{"compound": "NbHfCN", "space_group": "P4/mmm", "method": "PET-OMat-S (machine-learned potential)", "elastic tensor component C44 [GPa]": 100.7, "ν_VRH": 0.270, "aggregate compressional wave velocity VP [km/s]": 6.548, "polycrystalline transverse sound velocity [km/s]": 3.678, "Debye temperature from elastic wave velocities [K]": 538.2}
{"compound": "KBr₂Cl", "space_group": "No. 62", "method": "r²SCAN+rVV10", "magnetization M [Bohr magnetons per atom]": 0.00}
{"compound": "defect chalcopyrite HgGa2Te4", "space_group": "I-4", "method": "r²SCAN+D3(BJ)", "directionally averaged hole effective mass (harmonic mean) [m₀]": 0.214}
{"compound": "Sc2RhIr", "space_group": "P4/mmm", "method": "DFT-r2SCAN", "ΔEf [eV atom⁻¹]": -1.10}
{"compound": "Mn₇Li₁₇SeO₂₅", "space_group": "No. 5", "method": "r²SCAN+U", "remark": "the magnetic order is undecided", "magnetization M [Bohr magnetons per atom]": 0.44}
{"compound": "(Ta, O) co-doped MoSe₂–40% MoS₂ (10^20.7 cm⁻³ Ta, 10^16.3 cm⁻³ O) annealed at 675 °C after growth at 1100 °C in 10^−4 bar of hydrogen at anion share 0.3", "method": "r²SCAN", "remark": "hydrogen from H2 or its compound with the anion, whichever gives it the lower chemical potential; in holes, at the solubility limit", "common logarithm of the doping limit per cubic centimetre": 20.95}
{"compound": "Mg3SeTe2", "space_group": "Imm2", "system": "+1.5% biaxial strain in the (010) plane", "method": "DFT-PBEsol", "minimum optical phonon frequency ω_min at the Γ point (imaginary modes negative) [cm^-1]": 49.76}
{"compound": "HfTi2VO8", "space_group": "P2", "system": "+1.6% biaxial strain in the (010) plane, other dimensions held", "method": "MACE-MPA-0 (machine-learned potential)", "energy relative to the unstrained structure [meV per atom]": 7.955, "direction-averaged in-plane stress σip (positive for tension) [GPa]": 7.041}
{"compound": "Ta₂LiNaO₆", "space_group": "No. 162", "method": "DFT-r2SCAN", "G-modulus [GPa]": 32, "E-modulus [GPa]": 83}
{"compound": "MgNiO2", "space_group": "P4/mmm", "method": "DFT-PBE", "maximum local magnetic moment [μ_B]": 1.35, "magnetization [T]": 0.00, "E(lowest non-FM order) − E(FM) [meV per magnetic atom]": -361}
{"compound": "PtCsF₃", "space_group": "No. 221", "method": "DFT-r2SCAN", "maximum local magnetic moment [μ_B]": 1.09, "magnetization [T]": 0.00, "E(lowest non-FM order) − E(FM) [meV per magnetic atom]": -274}
{"compound": "Lu₂Ba₃O₅Cl₂", "space_group": "No. 139", "method": "DFT-r2SCAN", "calculated Eg [eV]": 3.93}
{"compound": "indium mononitride", "measured": "band gap = 0.7 eV (approximate)", "method": "HSEsol", "calculated minimum direct band gap [eV]": 0.680}
{"compound": "face-centered cubic metallic lithium", "measured": "volume = 21.35 Å³/atom (diffraction)", "method": "DFT-r2SCAN", "volume per atom [Å^3/atom]": 21.0}
{"compound": "Rb", "space_group": "Im-3m", "system": "at 3 GPa", "method": "DFT-PBEsol", "total EPC strength λ": 0.082, "electronic mean free path ℓ at 300 K [nm]": 42.10}
{"compound": "GaCo₂S₃Cl", "space_group": "No. 8", "method": "DFT-r2SCAN", "magnetization M [Bohr magnetons per atom]": 0.00}
{"compound": "Ga₃Ta", "space_group": "No. 139", "method": "DFT-PBEsol", "elastic tensor component C33 [GPa]": 263.6, "elastic tensor component C44 [GPa]": 77.37, "free-carrier plasma energy in the ab plane [eV]": 2.623, "ρ0λ averaged over transport directions [10⁻¹⁶ Ω m²]": 37.55, "resistivity–mean free path product in the basal plane [10⁻¹⁶ Ω m²]": 40.70, "ν_VRH": 0.244}
{"compound": "gallium monosulfide", "space_group": "No. 166", "system": "2D sheet, 1-layer", "method": "PBE+D3(BJ)", "cleavage energy Ecl [J/m2]": 0.29}
{"compound": "Ag4IrO4", "space_group": "I422", "method": "DFT-r2SCAN", "magnetization M [Bohr magnetons per atom]": 0.00}
{"compound": "Ga₂InCu₃O₆", "space_group": "No. 12", "method": "DFT (LDA)", "remark": "doubtful", "directionally averaged hole effective mass (harmonic mean) [m₀]": 2.425}
{"compound": "PbSi2C2Sn", "space_group": "Cm", "method": "DFT-PBEsol", "ΔEf [eV atom⁻¹]": 0.40}
{"compound": "rubidium fluoroborate", "space_group": "No. 141", "method": "DFT-r2SCAN", "rubidium p-band centre (occupied states only) [eV]": -6.13}
{"compound": "BaCs₄I₆", "space_group": "No. 139", "method": "r²SCAN, of the electrons alone", "optical anisotropy Δn": 0.002, "index of refraction": 1.830}
{"compound": "silver aluminium oxide", "space_group": "No. 33", "method": "r²SCANh", "ΔEf [eV atom⁻¹]": -2.13}
{"compound": "Mo₂FeO₆", "space_group": "No. 136", "method": "DFT-r2SCAN", "density [g/cm³]": 5.93, "energy relative to competing phases [meV per atom]": 28, "atomization energy per atom [eV atom⁻¹]": 5.63, "DOS at the Fermi level [per eV per atom]": 0.21}
{"compound": "K2MgZnF6", "space_group": "Fm-3m", "method": "HSE06@PBE", "calculated Eg [eV]": 8.25}
{"compound": "W₅Ta₄Na₂H₁₁", "space_group": "No. 119", "method": "DFT-r2SCAN", "density [g/cm³]": 12.19, "atomization energy per atom [eV atom⁻¹]": 4.67, "DOS at the Fermi level [per eV per atom]": 0.17}
{"compound": "Sn₄Mg₄Sr", "space_group": "No. 123", "method": "DFT-r2SCAN", "density [g/cm³]": 4.66, "energy relative to competing phases [meV per atom]": 71, "atomization energy per atom [eV atom⁻¹]": 2.71, "DOS at the Fermi level [per eV per atom]": 0.32}
{"compound": "Si₃N₂H₃Cl₁₁", "space_group": "No. 143", "method": "r²SCAN+D4", "volume per atom [Å^3/atom]": 32.0}
{"compound": "Cu₃KO₂", "space_group": "No. 164", "method": "DFT-HSE06", "calculated Eg^dir [eV]": 2.85}
{"compound": "zinc telluride", "system": "under an applied pressure of 4 GPa", "measured": "ZnTe (zincblende, F-43m) at ambient pressure: static permittivity = 10.4", "method": "DFT-PBE", "total (electronic + ionic) dielectric constant": 10.9}
{"compound": "Cs3MnBr5", "space_group": "I4/mcm", "measured": "volume = 39.83 Å³/atom (diffraction)", "method": "DFT-PBE", "volume per atom [Å^3/atom]": 42.5}